InZn2Ca (space group P4/mmm) by PET-OMAD-S (machine-learned potential) → polycrystalline shear modulus in the Voigt-Reuss-Hill approximation 24.11 GPa, Young's modulus (Voigt–Reuss–Hill average) 61.51 GPa, c11 72.02 GPa, c12 25.65 GPa, c13 38.26 GPa, c33 63.24 GPa
C10H5ClO3 (space group P-1) by r2SCAN+D3(BJ) → me* 6.58 m_e
Cs2Li2ZrSe4 (space group C222) by optB88-vdW → volume per atom 31.9 Å3/atom
Sn2Mg5K (space group Immm) by r²SCAN → ΔHf -0.19 eV/atom
Fe5Si3 (space group R-3m) by r²SCAN → ΔHf -0.23 eV/atom; vs observed: Fe5Si3 (P63/mcm): formation enthalpy -245 kJ/mol (298 K)
NpB3F12 (space group P63/m) by r2SCAN+U → number of electrons in occupied 6d states per Np atom 0.9, occupied Np 6d band center relative to the valence band maximum -7.17 eV, number of electrons in occupied 5f states per Np atom 4.1, occupied Np 5f band center relative to the valence band maximum -0.12 eV, number of electrons in occupied 2p states per B atom 0.8, occupied B 2p band center relative to the valence band maximum -8.04 eV
ZrY2N3 (space group P-3m1) by r²SCAN → incompressibility 200 GPa
MgBa2Ge2O7 (space group P-421m) by r²SCAN → combined compliance S11 + S12 (0 K) 7.25 1/TPa, 0 K compliance matrix element S13 -3.24 1/TPa, 0 K compliance matrix element S33 11.1 1/TPa
VCa2O4Cl (space group Pbcm), O-on-Cl antisite by r2SCAN with HSE06 band edges → ZPL for capture of a valence-band hole (initial charge state -1) 2.58 eV, relaxation energy for hole capture in charge state -1 1.29 eV, mean energy of the phonons coupled to hole capture by a centre of charge -1 42 meV, S (Huang–Rhys, lower bound) for h⁺ capture at q = -1 30.9, classical barrier ΔEb for non-radiative hole capture in the -1 charge state 0.32 eV, emission maximum assuming radiative hole capture by a center of charge -1 1.29 eV
PtSr4I4 (space group C2/m) by HSE06 → calculated bandgap 0.00 eV
(001) C4H8Cl2NpO3 surface (space group C2/c), HCl termination above H by r2SCAN+rVV10 → change in distance of the outermost H atoms from the slab midplane on relaxation 0.28 angstrom, change in distance of the outermost Cl atoms from the slab midplane on relaxation 0.36 angstrom
H4B2O4 (space group P21/c) by revPBE+D3 → ΔHf -1.30 eV/atom; vs observed: H4B2O4 (phase not stated): formation enthalpy -1410 kJ/mol (single crystal, 298.15 K, solution reaction calorimetry)
As2SSe2 (space group P-1) by PBEsol+D3(BJ) → calculated widest DOS gap near the Fermi level EF 0.385 eV, calculated HOMO-LUMO energy gap ΔEHL 0.385 eV; vs observed: As2SSe2 (amorphous): optical gap 1.62 eV (298 K, photon energy where absorption coefficient is about 8 cm-1, optical transmission)
ZnAgSr2 (space group Amm2) by r²SCAN → maximum ρλ over the transport axes 28.0 ×10⁻¹⁶ Ω m²
sphalerite (zinc sulphide) by PBEsol+D3 → volume per atom 18.7 Å3/atom; vs observed: volume 20.51 Å³/atom (diffraction)
Sr4Rh2Zn3 (space group C2/m) by r²SCAN → C_abs/V of a small sphere in water (400–700 nm) 27 μm²/μm³, C_abs/V of a small sphere in water (700–1350 nm) 8.9 μm²/μm³
SnBiRbS3 (space group P21/m) by r2SCAN shifted to the HSE06 gap with spin–orbit coupling → long-wavelength refractive index 2.78, ion-clamped dielectric constant 7.75, real part of the complex refractive index at 589 nm 3.21, long-wavelength birefringence 0.174, Δn at 589 nm 0.215, direct absorption edge (α = 1 μm⁻¹) 1.73 eV
Mg3Ca (space group P63/mmc) by r²SCAN → CIELAB lightness 92, CIE 1976 a* coordinate -2, b* coordinate in CIELAB colour space 4, CIELAB chroma 4
Li2RbBr2Cl (space group Cmcm) by r2SCAN+rVV10 shifted to the HSE06 gap → direct absorption edge (α = 1 μm⁻¹) 5.95 eV, calculated onset–gap separation (E_onset − E_gap) 0.16 eV, direct absorption edge (α = 10 μm⁻¹) 6.69 eV, optical absorption coefficient for vertical transitions at a wavelength of 589 nm 0.00 per μm, limiting efficiency of a 0.5-micrometre-thick solar cell based on the direct absorption spectrum 0.0 %
SbAsO4 (space group P21/m), substitutional Sn impurity at the Sb site, growth conditions most conducive to defect formation by r2SCAN+rVV10 with HSE06 band edges → formation energy at the VBM for charge state 0 1.84 eV, formation energy at the VBM for charge state -1 3.73 eV
Al2Te5 (space group C2/m), sheet, 1 layer by r2SCAN+D3(BJ) → cleaving energy 0.28 J/m^2
ZrMo3S5Te3 (space group P3m1) by HSE06+D3(BJ) → calculated bandgap 0.00 eV
C21H17NO (space group P21) by r2SCAN+rVV10 → volume per atom 8.9 Å3/atom
cobalt aluminide (space group P213) by PBEsol (remark: doubtful: the average over energy may be far from the value at the Fermi level itself, and can even change the other way) → N(E) within ~0.2 eV of EF 0.794 states/eV per atom
ordered AgGaSe0.5S1.5 (space group C2), holes by HSE06 with spin–orbit coupling → Seebeck coefficient α for a doping density of 1e+18/cm³ at 600 K 666 μV/K, Seebeck coefficient α for a doping density of 1e+19/cm³ at 600 K 469 μV/K, Seebeck coefficient α for a doping density of 1e+20/cm³ at 600 K 284 μV/K, Seebeck coefficient α for a doping density of 1e+21/cm³ at 600 K 137 μV/K
GaCu2Ti2 (space group P4/mbm) by r²SCAN → shear elastic modulus 56.7 GPa, modulus of elasticity in tension 150 GPa, Poisson ratio 0.32, crystal density 6.72 g cm⁻³, bulk modulus 137 GPa, Ranganathan–Ostoja-Starzewski anisotropy index 3.4
AuCrS2O8 (space group C2/m) by r2SCAN+U shifted to the HSE06 gap → long-wavelength refractive index 1.75, ion-clamped dielectric constant 3.08, real part of the complex refractive index at 589 nm 1.79, long-wavelength birefringence 0.047, Δn at 589 nm 0.061, V-number 25
PtBaSb (space group P-6m2) by PBEsol with spin–orbit coupling → electron-phonon resistivity at 300 K 56.0 micro-ohm cm
AuPdSr2 (space group P21/m) by r²SCAN → C_abs/V of a small sphere in water (400–700 nm) 25 μm²/μm³, C_abs/V of a small sphere in water (700–1350 nm) 9.4 μm²/μm³
SrNi2As2 (space group I4/mmm) by r²SCAN (remark: metallic, and in good metals electrons carry most of the heat) → K/μ 2.02, longitudinal acoustic velocity 4.11 km/s, shear-wave speed cs 2.25 km/s, mean sound velocity vm 2.50 km/s, θ_Debye 283 K, minimum lattice contribution to the thermal conductivity 0.69 W/m-K; vs observed: Debye temperature 244 K (ThCr2Si2-type tetragonal, single crystal, calorimetric, specific heat)
Sc3HfZn4 (space group P4/mmm) by r²SCAN → hafnium electric field gradient (Vzz) 6.38 ×10²¹ V/m², EFG asymmetry (Hf) 0.00, absolute value of the nuclear quadrupole coupling constant of hafnium 520 MHz, highest Hf NQR frequency 111 MHz
Hg4TeSe3 (space group Pmn21) by r2SCAN+rVV10 → tellurium electric field gradient (Vzz) 2.02 ×10²¹ V/m², EFG asymmetry (Te) 0.36